Computed values

## GeGaBiSe (P3m1)
HSE06+D3 results
lattice parameter a: 4.038 angstrom
c-axis length: 8.117 angstrom
calculated density: 6.235 g/cm3
⟨d_NN⟩: 2.517 angstrom
mean nearest-neighbour (NN) distance of gallium for a coordination number of 4: 2.513 angstrom

## EuI3O9 (P21/c, no. 14)
PBEsol results
lattice parameter a: 8.738 angstrom
lattice parameter b: 5.785 angstrom
c-axis length: 16.46 angstrom
calculated density: 5.955 g/cm3
⟨d_NN⟩: 1.886 angstrom
β (conventional cell): 114.9 deg
experiment: EuI3O9 (phase not stated): density 5.65 g/cm³ (calculated X-ray density)

## monticellite (CaMgSiO4) (Pnma)
PBE0 results
lattice parameter a: 11.126 angstrom
lattice parameter b: 6.365 angstrom
c-axis length: 4.816 angstrom
experiment: a = 11.105, b = 6.381, c = 4.821 Å (diffraction, on the paper's own axes)

## Co3Ag2Al (C2/m, no. 12)
PBEsol results
lattice parameter a: 8.790 angstrom
lattice parameter b: 2.736 angstrom
c-axis length: 7.129 angstrom
calculated density: 8.819 g/cm3
⟨d_NN⟩: 2.505 angstrom
β (conventional cell): 112.9 deg

## IrGe2 (Fm-3m)
r²SCAN results
lattice parameter a: 5.919 angstrom
calculated density: 10.81 g/cm3
⟨d_NN⟩: 2.563 angstrom
shortest interatomic distance involving Ir: 2.563 angstrom

## Ba5(BO3)3F (Pnma, no. 62)
r²SCAN+D3 results
lattice parameter a: 7.585 angstrom
lattice parameter b: 14.749 angstrom
c-axis length: 10.282 angstrom
experiment: a = 7.608, b = 14.83, c = 10.287 Å (293 K, diffraction, on the paper's own axes)

## SrIn4Ga3 (P4/mmm)
r²SCAN results
lattice parameter a: 4.937 angstrom
c-axis length: 8.197 angstrom

## K2FeGe3Se8 (P21, no. 4)
B3LYP results
remark: it relaxed far from the starting structure
lattice parameter a: 7.701 angstrom
lattice parameter b: 13.502 angstrom
c-axis length: 18.314 angstrom
interaxial angle β: 98.16 deg

## BaCuSeF (P4/nmm, no. 129)
HSE06 results
remark: doubtful: the cell may not be fully relaxed
lattice parameter a: 4.225 angstrom
experiment: a = 4.239, c = 9.122 Å

## CsKLi2ZrSe4 (P2, no. 3), -1% uniaxial strain parallel to [100]
r²SCAN results
lattice parameter a: 6.275 angstrom
lattice parameter b: 6.316 angstrom
c-axis length: 7.543 angstrom
calculated density: 3.546 g/cm3
⟨d_NN⟩: 2.791 angstrom
shortest center-to-vertex distance in the K coordination polyhedron: 3.540 angstrom

## NdScO3 (Pnma, no. 62)
RPBE results
lattice parameter a: 5.877 angstrom
lattice parameter b: 8.168 angstrom
c-axis length: 5.650 angstrom
experiment: a = 5.776, b = 8.003, c = 5.576 Å (orthorhombic perovskite, Pnma setting, powder X-ray diffraction, on the paper's own axes)

## BaMg2PtAu (I4mm, no. 107)
r²SCAN results
lattice parameter a: 4.410 angstrom
c-axis length: 12.29 angstrom
calculated density: 8.033 g/cm3
⟨d_NN⟩: 2.861 angstrom

## TaCo2 (Fd-3m, no. 227), vanadium incorporated on the tantalum sublattice, substitution level 1/8
PBEsol results
lattice parameter a: 6.618 angstrom
average of the 16 shortest interatomic distances from the doping site: 2.746 angstrom
atomic volume change ΔΩ/Ω_0: -1.132 %

## Ti4SiN3 (P63/mmc, no. 194)
r²SCAN results
lattice parameter a: 2.994 angstrom
c-axis length: 22.53 angstrom

## Zr2InC MAX phase (P63/mmc, no. 194)
HSEsol results
lattice parameter a: 3.327 angstrom
c-axis length: 14.908 angstrom
experiment: a = 3.34, c = 14.91 Å (MAX phase)

## In6AsP2Sb3 (C2/m)
r²SCAN results
lattice parameter a: 6.989 angstrom
lattice parameter b: 12.10 angstrom
c-axis length: 7.400 angstrom
calculated density: 6.659 g/cm3
⟨d_NN⟩: 2.835 angstrom
β (conventional cell): 108.3 deg